Simulation summary

## CaCu3Zn2 in Cmmm, pH: 7
a Pourbaix diagram (r2SCAN, with tabulated energies of ions and oxides) results
Pourbaix decomposition energy at pH 7 and 1.23 V: 2.93 eV per atom
fraction of atoms, not counting oxygen and hydrogen, that pass into solution or the gas phase at pH 7 and a potential of 1.23 V: 50 %
volume ratio of oxygen-containing solid products to the parent phase at pH 7 and 1.23 V: 0.7

## MgAuAl in Pnma, pH: 7
a Pourbaix diagram (r2SCAN, with tabulated energies of ions and oxides) results
Pourbaix decomposition energy at pH 7 and 1.23 V: 4.46 eV per atom
fraction of atoms, not counting oxygen and hydrogen, that pass into solution or the gas phase at pH 7 and a potential of 1.23 V: 33 %